formula	symmetry	system	theory	remark	result	experimental value
Cu3Mn2O8	P-1	-	r2SCAN+U	-	electron density-of-states effective mass 6.5 m0; effective density of states in the conduction band at room temperature 4.1e+20 per cm³; energy offset of the next same-spin conduction band 0.08 eV; hole effective mass mh* 4.7 m0; valence-band density-of-states effective mass 7.3 m0; Nv at room temperature 4.9e+20 per cm³	-
K2PdTeSe	Imm2	-	r2SCAN+rVV10 shifted to the HSE06 gap	-	refractive index in the long-wavelength limit 2.54; electronic dielectric constant 6.45; 589 nm refractive index 3.14; Δn (long-wavelength limit) 0.911; Δn at 589 nm 1.731; direct absorption onset at α = 1 μm⁻¹ 2.25 eV	-
BeMn3O6	R3	-	PET-OMat-S (machine-learned potential)	-	minimum optical phonon frequency ω_min at the Γ point (imaginary modes negative) 173.9 1/cm	-
sodium zinc gallium sulfide NaZn2GaS4	I-42m, tetragonal	-	r2SCAN shifted to the HSE06 gap	-	refractive index in the long-wavelength limit 2.19; electronic dielectric constant 4.80; 589 nm refractive index 2.28; Δn (long-wavelength limit) 0.013; Δn at 589 nm 0.011; Abbe number 18	-
LaH2I	P-3m1, trigonal	-	PET-MAD-S 1.6+D3(BJ) (machine-learned potential)	without LO-TO splitting	highest phonon wavenumber at q = 0 (without LO–TO splitting) 1025 1/cm	-
non-crystalline Al-Ta-Hf-O (cation ratio Al:Ta:Hf = 49:30:21)	-	-	r²SCAN	a learned potential made the glass	zero-frequency dielectric constant 12.594	-
Cd2Ge2As3P	C2, monoclinic	Co_Ge center, in the growth that favours it most	r2SCAN+rVV10 with HSE06 band edges	-	E_form at the VBM (q = +1) 2.18 eV; E_form at the VBM (q = -1) 2.89 eV; E_form at the VBM (q = -2) 3.49 eV; E_form at the VBM (q = -3) 5.21 eV	-
calcium lanthanum silver sulfide Ca2LaAgS4	P2/m, monoclinic	-	r²SCAN	-	distance to the convex hull 80 meV/atom; E_coh 4.82 eV per atom; mass density 4.00 g cm⁻³	-
Hf10In3Sb3	P-62m	Ga substituting for In, 1 in 6	SCAN+rVV10	-	mean density of states in a window of roughly ±0.4 eV centred on EF 0.586 states/eV per atom	-
tin germanide SnGe3	R-3, rhombohedral	(10-10) face, 9.0 Å film	r2SCAN+rVV10	-	calculated Eg 0.00 eV	-
film of Pt(111) (Fm-3m) on VN(100) (Fm-3m), fit 2	-	-	r2SCAN+rVV10	-	separation work 2.55 J/m2; shortest nearest-neighbour distance across the interface 2.14 Å; Φ(Pt) − Φ(VN) 1.98 eV	-
HP1-silicon disulfide	P21/c, monoclinic	-	DSH	-	calculated Eg 5.24 eV	-
CsGaAsH	P3m1	-	r2SCAN+rVV10	-	E_f -0.49 eV per atom	-
Zr3Au3Cu2 intermetallic	P-62m, hexagonal	Nb_Zr center, 1 in 9	SG4	doubtful: it includes the strain energy of another functional's geometry	ΔE_sub 1.07 eV	-
cesium thallium vanadium bromide CsTlV2Br8	R-3, rhombohedral	-	r2SCAN+U+rVV10	-	Nv at room temperature 3e+20 per cm³; energy separation to the next valence band of the same spin 0.07 eV; absolute VBM↑–VBM↓ separation 0.90 eV	-
L12 FePt3	-	-	MEAM (force field)	not the ground state	cell volume per atom 14.2 Å3/atom	volume 14.42 Å³/atom (diffraction)